Crystal & Space group & System & Theory & Remark & Result & experiment \\
\hline
zinc-blende ZnS & F-43m & - & PBEsol on HSE06 bands + spin-orbit coupling & - & directionally averaged electron mobility at 300 K 460.4 cm²/(V s); average in-plane electron mobility at 300 K (strain plane) 460.4 cm²/(V s); electron drift mobility at 300 K, perpendicular to the strain plane 460.4 cm²/(V s); isotropically averaged hole mobility (T = 300 K) 47.27 cm²/(V s); μh (strain-plane average, 300 K) 47.27 cm²/(V s); μp normal to the strained plane at 300 K 47.27 cm²/(V s) & electron mobility 180 cm²/(V s) (sphalerite, 298 K), hole mobility 0.001 m²/(V s), or 10 cm²/(V s) (cubic, 298 K) \\
rhombohedral magnesium germanium nitride (MgGeN2) & R3m, No. 160 & - & PBE0@PBE & - & calculated band gap Eg 2.12 eV & MgGeN2 (Pna21): band gap 4.28 eV (film, optical transmittance) \\
orthorhombic calcium magnesium silicide (CaMgSi) & Pnma, No. 62 & - & DFT (r2SCAN) & - & theoretical density 2.24 g/cc; energy above the convex hull of competing phases -89 meV/atom; cohesion energy 3.32 eV per atom & - \\
CdZnP2S6 & R3 & - & r2SCAN+rVV10, averaged at 300 K & - & avg. mh* 1.10 m0 & - \\
monoclinic Cr1 Li1 Mn1 O4 & P2/m, No. 10 & - & r2SCAN+U & - & ΔEf -2.18 eV per atom & - \\
orthorhombic Ca2 I7 In3 & Immm, No. 71 & - & DFT (r2SCAN) & - & electron density-of-states effective mass 1.43 m0; lightest principal electron mass 0.66 m0; energy separation to the next conduction band at the CBM 0.79 eV; density of states effective mass of holes mdh 1.11 m0; minimum eigenvalue of the hole effective-mass tensor 0.26 m0; separation ΔE between the top valence band and the next lower band at the hole band edge 0.88 eV & - \\
KPtP & P213 & - & DFT (r2SCAN) & - & r2SCAN electron-phonon resistivity at 300 K in the lowest-resistivity direction 37.35 μΩ cm; r2SCAN electrical resistivity anisotropy ratio (max/min) 1; ρph(77 K) from Ziman's formula with r2SCAN 5.02 μΩ cm; temperature coefficient of the phonon-limited resistivity at 300 K 0.39 % per K; Drude mean free time of electrons at 300 K from the r2SCAN functional 18.2 fs; r2SCAN plasma frequency 2.68 eV & - \\
ScAlN2 & R-3m & (10-10) surface, 4.3 Å film & DFT-LDA & - & average distance from each atom to its closest neighbor 1.919 Å; slab thickness between the outermost nuclei 3.900 Å; shortest nearest-neighbor distance 1.765 Å & - \\
NbIn7S2 & P-6m2 & - & DFT (r2SCAN) & - & theoretical density 6.58 g/cc; cohesion energy 3.33 eV per atom; DOS(EF) 0.34 per eV per atom & - \\
tetragonal Al2 As3 Ga1 & I-4m2, No. 119 & - & DFT (PBEsol) & - & theoretical density 4.218 g/cc; average distance from each atom to its closest neighbor 2.458 Å; cell parameter a 4.017 Å; unit-cell edge length c 17.01 Å; ⟨dNN⟩ (As site, 4-fold coordination) 2.458 Å & - \\
hexagonal cesium tetrafluoroaluminate (CsAlF4) & P-62m, No. 189 & - & r2SCAN+rVV10 & - & bulk modulus B 43 GPa & - \\
orthorhombic Al3 As5 In2 & Imm2, No. 44 & - & DFT (PBEsol) & - & cell parameter a 4.129 Å; lattice parameter b 20.63 Å; unit-cell edge length c 5.833 Å & - \\
tetragonal Ba1 Bi1 Cd1 F1 & P4/nmm, No. 129 & -1% uniaxial strain along [001] & PET-MAD-S 1.6 (machine-learned potential) & - & lowest zone-center optical phonon frequency (negative if imaginary) 34.20 1/cm & - \\
(110) cubic Cd1 Li1 Pt1 Sn1 surface & F-43m, No. 216 & 6.9 Å film & DFT (r2SCAN) & doubtful & density of electronic states g(E) within roughly 0.2 eV on either side of the Fermi level 0.359 states/eV per atom & - \\
cubic lanthanum hexaboride (LaB6) & Pm-3m, No. 221 & +2% uniaxial strain along [001] & DFT (PBE) & - & density of electronic states g(E) within roughly 0.2 eV on either side of the Fermi level 0.121 states/eV per atom & - \\
Co8Te & I4/mmm & - & DFT (r2SCAN) & - & ΔEf 0.18 eV per atom & - \\
trigonal Ag1 Se6 V3 & P-31m, No. 162 & - & r2SCAN+rVV10 & - & largest site-resolved magnetic moment 1.64 Bohr magnetons; magnetization 0.23 T; abs((N_↑ − N_↓)/(N_↑ + N_↓)) at EF 86 %; energy by which FM order is favored over the best competing order 5 meV per magnetic atom & - \\
hexagonal Co1 Ru3 & P-6m2, No. 187 & - & DFT (PBEsol) & - & average volume per atom 12.7 A^3/atom & - \\
BaPt2B2 & I4/mmm & - & DFT (r2SCAN) & - & average volume per atom 17.8 A^3/atom & - \\
rhombohedral Li6 Mn4 O7 & R3, No. 146 & - & DFT (r2SCAN) & - & total magnetic moment per atom 0.00 Bohr magnetons per atom & - \\
Ba2Pd3Ge5 & Ibam & - & DFT (r2SCAN) & - & theoretical density 7.47 g/cc; energy above the convex hull of competing phases 26 meV/atom; cohesion energy 4.20 eV per atom; DOS(EF) 0.46 per eV per atom & - \\
hcp Y & P63/mmc & +1.5% biaxial strain in the (11-20) plane & DFT (PBEsol) & - & density of electronic states g(E) within roughly 0.2 eV on either side of the Fermi level 2.006 states/eV per atom; mean carrier speed at the Fermi energy 2.509 10⁵ m/s; directionally averaged bare plasma frequency 3.995 eV; (ρλ)_avg over directions 10.11 10⁻¹⁶ Ω m²; elastic strain energy 3.848 meV/atom; mean in-plane stress σ∥ (positive = tensile) 1.307 GPa & - \\
cubic Nb2 Ta1 W1 & F-43m, No. 216 & - & PW91 & doubtful: it includes the strain energy of another functional's geometry & ΔEf -0.03 eV per atom & - \\
orthorhombic Cs3 Fe1 O4 & I222, No. 23 & - & r2SCAN+U & - & ΔEf -1.40 eV per atom & - \\